How well do first-principles methods describe body-centered cubic V?

Lattice constant a: calculated: DFT (PBE) 2.997 Å; rVV10 3.008 Å; DFT-LDA 2.926 Å; BLYP 3.025 Å; revPBE+D3 2.926 Å; revTPSS 2.97 Å; DFT (PBEsol) 2.959 Å; AM05 2.957 Å; BEEF-vdW 3 Å; OFR2 2.971 Å; PBE0 2.981 Å; optB88-vdW 2.984 Å; DFT (r2SCAN) 2.983 Å; hybrid DFT (HSE06) 2.983 Å | expt.: 3.03 Å (bcc)
Transverse speed of sound: calculated: DFT (r2SCAN) 2.14 km/s; RPBE 2.43 km/s; PBE+D3 2.42 km/s; rVV10 2.49 km/s; r2SCAN+D4 2.15 km/s; PET-MAD-S 1.6 (machine-learned potential) 1.987 km/s; DFT-LDA 1.981 km/s; rev-vdW-DF2 2.07 km/s; BLYP 1.52 km/s; PET-OMat-S (machine-learned potential) 1.371 km/s; DFT (PBE) 2.37 km/s; DFT (PBEsol) 2.325 km/s; MS2 1.5 km/s; r2SCAN+D3 2.16 km/s | expt.: 2.78 km/s (polycrystal, 295 K, ultrasonic interferometry)
C11: calculated: MACE-MPA-0 (machine-learned potential) 270.5 GPa; revPBE+D3 311 GPa; AM05 293 GPa; PET-OMAD-S (machine-learned potential) 214.2 GPa; revTPSS 284 GPa; BLYP 244 GPa; rVV10 265 GPa; DFT (r2SCAN) 278.7 GPa; MEAM (force field) 233 GPa; DFT-LDA 313.9 GPa; r2SCAN+rVV10 286 GPa; DFT (PBE) 269 GPa; DFT (PBEsol) 294 GPa; optB88-vdW 266 GPa | expt.: 228 GPa (cubic, single crystal, 293 K); 229 GPa (single crystal, 300 K)
Heat capacity at 300 K: calculated: DFT (PBEsol) 24.59 J/(K mol V); DFT (r2SCAN) 24.65 J/(K mol V); DFT (PBE) 24.79 J/(K mol V); DFT-LDA 24.5 J/(K mol V) | expt.: 24.5 J/(mol K) (heat capacity, bcc, 273 to 373 K); 25.7 J/(mol K) (heat capacity, 293 K); 25.4 J/(mol K) (heat capacity)
Bulk modulus: calculated: vdW-DF3-opt2 191 GPa; DFT-LDA 209.7 GPa; PET-OMat-S (machine-learned potential) 165.9 GPa; DFT (PBEsol) 197.8 GPa; rVV10 185 GPa; DFT (r2SCAN) 194 GPa; PBEsol, Reuss's bound at 300 K, on the crystal relaxed again in that 191 GPa; revPBE+D3 207 GPa; BEEF-vdW 183 GPa; DFT (PBE) 182.9 GPa; MACE-MPA-0 (machine-learned potential) 185.1 GPa; HSE06+D3 205 GPa; LAK 134 GPa; MS2 196 GPa | expt.: 160 GPa (298 K); 158 GPa; 162 GPa; 161.9 GPa (isothermal)
Melting point: calculated: DFT (PBEsol) 2214 K | expt.: 1928 °C, or 2201 K
Superconducting temperature: calculated: DFT (r2SCAN) 25 K; r2SCAN, by McMillan's formula 22 K; r2SCAN, by Allen and Dynes formula 25 K | expt.: 5.3 K (bcc); 5.4 K (bulk); 5.38 K (cubic); 5.13 K (bcc)
Resistivity at 300 K: calculated: DFT (r2SCAN) 28 μΩ cm; DFT (PBEsol) 24.17 μΩ cm | expt.: 19 μΩ cm (273 K); 20 μΩ cm (293 K); 19.9 μΩ cm (295 K, residual resistivity subtracted); 19.7 μΩ cm (polycrystal, 293 K, handbook value)
Grüneisen parameter at 300 K: calculated: DFT (PBEsol) 1.537; DFT-LDA 1.512; DFT (PBE) 1.595; DFT (r2SCAN) 1.562 | expt.: 1.29 (at normal volume (V/V0 = 1)); 1.23 (298 K, ultrasonic bulk modulus with handbook expansion and heat capacity); 1.3; 1.324 (derived from tabulated expansion, bulk modulus, density and specific heat)
Thermal expansion at 300 K: calculated: DFT-LDA 7.734 10⁻⁶/K; DFT (PBEsol) 8.068 10⁻⁶/K; DFT (PBE) 8.692 10⁻⁶/K; DFT (r2SCAN) 8.145 10⁻⁶/K | expt.: 8.5 10⁻⁶/K (273 to 1473 K)